| Compound | Space group | System | Functional | Remark | Result | measured |
|---|---|---|---|---|---|---|
| tetragonal ordered Sr₀.₅Ca₀.₅O | P4/mmm | n-type carriers | HSE06 + SOC | - | absolute Seebeck coefficient S(T = 300 K) at doping level N = 1e+18 cm⁻³ -522 uV/K; absolute Seebeck coefficient S(T = 300 K) at doping level N = 1e+19 cm⁻³ -326 uV/K; absolute Seebeck coefficient S(T = 300 K) at doping level N = 1e+20 cm⁻³ -145 uV/K; absolute Seebeck coefficient S(T = 300 K) at doping level N = 1e+21 cm⁻³ -38 uV/K | - |
| Ga4Al3N3Sb4 | R3m | - | PET-OMAD-S (machine-learned potential) | - | lowest zone-center optical phonon frequency (negative if imaginary) 26.80 1/cm | - |
| orthorhombic ordered Mg₀.₈Zn₀.₂O | Immm | - | PET-OMAD-S (machine-learned potential) | without LO-TO splitting | highest phonon wavenumber at q = 0 (without LO–TO splitting) 597 1/cm | - |
| TaVCrRu | P4mm | - | r²SCAN | - | C11 470 GPa; C12 134 GPa; C13 151 GPa; C33 478 GPa; C44 79.3 GPa; C66 87.5 GPa | - |
| tetragonal yttrium ruthenium copper carbide YRu₂Cu₂C | P4/mmm | - | GGA-PBEsol | - | second-order elastic constant C33 236.6 GPa; second-order elastic constant C44 31.87 GPa; intraband plasma frequency ωp (isotropic average) 3.604 eV; basal-plane Drude plasma energy ħω_p 3.605 eV; intraband plasma frequency ωp (E ∥ c) 3.600 eV; orientation-averaged ρλ product 12.81 10⁻¹⁶ Ω m² | - |
| cubic CuTa₄Te₄Se₄ | F4̄3m | - | r²SCAN | - | principal EFG component Vzz at the Cu site 0.00 ×10²¹ V/m²; principal EFG component Vzz at the Ta site 1.26 ×10²¹ V/m²; EFG asymmetry parameter η at the Ta site 0.00; unsigned quadrupole coupling constant (QCC) of Ta 96.5 MHz; highest-frequency Ta NQR line 20.7 MHz; principal EFG component Vzz at the Te site 8.36 ×10²¹ V/m² | - |
| Cd(0001) on a HfSe₂(0001) substrate | - | - | r²SCAN+rVV10 | this method failed a lab check: work of separation | ideal work of separation 0.510 J m-2 | - |
| orthorhombic perovskite strontium plumbate | - | (001) face, top layer 2 O, then O, from the bulk band edges | HSE | - | surface ionization potential 6.6 eV | - |
| trigonal strontium ruthenium oxide SrRu₂O₆ | P3̄1m | - | PBE0 | - | calculated largest spacing between adjacent energy levels near the Fermi level 0.666 eV; calculated energy gap between occupied and unoccupied states 0.666 eV | band gap = 0.4 eV (single crystal, 10 K, Ru L3 RIXS) |
| monoclinic CrSbO₅ | C2/c | - | r²SCAN+U | - | formation energy -1.6 eV atom⁻¹ | - |
| monoclinic strontium nickel nitride SrNiN₃ | C2/m | - | r²SCAN | - | electron effective mass 4.40 m₀ | - |
| Cs2NaAlBr6 | Fm-3m | - | DFT-LDA | - | electron effective mass 0.31 m₀ | - |
| film of Ni₂Si(100) on Li₃Sb(100) | - | - | r²SCAN+rVV10 with HSE06 band edges | this method failed a lab check: a barrier's change between two metals on one substrate | Schottky barrier to the conduction band 1.00 eV; Schottky barrier to the valence band 0.0259 eV | - |
| orthorhombic rubidium platinum fluoride RbPt₂F₁₁ | Ibam | - | r²SCAN | - | formation energy -1.7 eV atom⁻¹ | - |
| half-Heusler ThPtSn | - | - | r²SCAN | - | C11 197 GPa; C12 76.7 GPa; C44 38.1 GPa | - |
| tetragonal Ca₃Fe₂O₅Br₂ | I4/mmm | - | r²SCAN+U+rVV10 | - | conduction-band effective mass parallel to the ab plane 19 m₀ | - |
| monoclinic copper antimonide Cu₁₁Sb₃ | Pm | neutral antimony-on-copper antisite (site 1 of 11), 28-atom supercell | r²SCAN | - | mean outward relaxation of the nearest neighbours around the defect 0.152 angstrom; largest displacement of a host atom 0.370 angstrom | - |
| cubic tetracalcium trialuminate | I4̄3m | temperature: 300 | Boltzmann equation in PET-MAD, on a structure that the potential relaxed and DFT didn't | - | κC/(κP + κC) at 300 K (phonon BTE, ML potential) 10.52 %; four-phonon scattering fraction for heat-carrying phonons at 300 K (BTE, MLIP) 6.4 %; phonon mean free path at 50% cumulative lattice thermal conductivity at 300 K (BTE, machine-learning potential) 34.0 nm; lattice contribution to the a-axis thermal conductivity at 300 K (MLFF + BTE) 5.19 W/m·K; bb component of the lattice thermal conductivity tensor at 300 K (BTE with MLIP force constants) 5.19 W/m·K; lattice contribution to the c-axis thermal conductivity at 300 K from Boltzmann transport theory with a machine learning potential (MLP) 5.19 W/m·K | - |
| BiAlTeO6 | P-31c | - | HSE | - | calculated minimum direct band gap 4.00 eV; calculated band gap with SOC 3.28 eV; calculated min. direct gap (incl. SOC) 3.50 eV | - |
| LiTl3V2Cl9 | C2/m | - | HSE | - | largest sphere-integrated V moment magnitude 2.37 Bohr magnetons | - |
| monoclinic lanthanum nickel rhodium carbide La₈NiRh₂C | P2/m | - | r²SCAN | - | 450 nm reflectance 46 %; 550 nm reflectance 51 %; 633 nm reflectance 52 %; 650 nm reflectance 53 % | - |
| tetragonal Ca-Nb-Rh compound CaNbRh₂ | P4/mmm | - | r²SCAN | - | C11 191 GPa; C12 104 GPa; C13 68.1 GPa; C33 177 GPa; C44 36.6 GPa; C66 44.9 GPa | - |
| tetragonal Ta-Ir-Pd compound Ta₅Ir₄Pd | P4/mmm | - | DFT-LDA | - | density of states N(E) averaged over approximately EF ± 0.2 eV 0.736 states/eV per atom | - |
| rutile hafnium oxide | - | lithium interstitial defect | r²SCAN with HSE06 band edges | further charges may be stable | zero-phonon line for hole capture in charge state 0 5.30 eV; Franck-Condon shift dFC for capture of a hole by a center of charge 0 0.82 eV; mean phonon energy Eph for capture of a hole by the 0 charge state 74 meV; lower-bound estimate of the Huang–Rhys parameter S for hole trapping in charge state 0 11.0; classical barrier height Eb for nonradiative h⁺ capture at q = 0 6.15 eV; luminescence band maximum for radiative capture of a hole by the defect with charge 0 4.48 eV | - |